formula  space group  functional  bulk modulus [GPa]  measured
VFeGaC  P-3m1  r2SCAN  183  -
Fr₂HgF₄  I4/mmm  r2SCAN  32  -
CaSnO3  Cmcm  r2SCAN  150  CaSnO3 (GdFeO3-type perovskite, Pnma): bulk modulus 163 GPa (isothermal, from high-pressure compression)
Sr₅V₂N₆  C2/c  r2SCAN  85  -
NiCu₁₅  P-6m2  r2SCAN  165  -
C₁₀H₁₀CaO₈S₂  P-1  r²SCAN+rVV10  27  -
Lu2CoGe2  C2/m  r2SCAN  103  -
TiOCl (titanium(III) oxychloride)  Pmmn  rev-vdW-DF2, Reuss's bound, as under hydrostatic pressure  27  bulk modulus 31 GPa (orthorhombic layered oxyhalide, ambient-pressure phase, 300 K, synchrotron x-ray powder diffraction)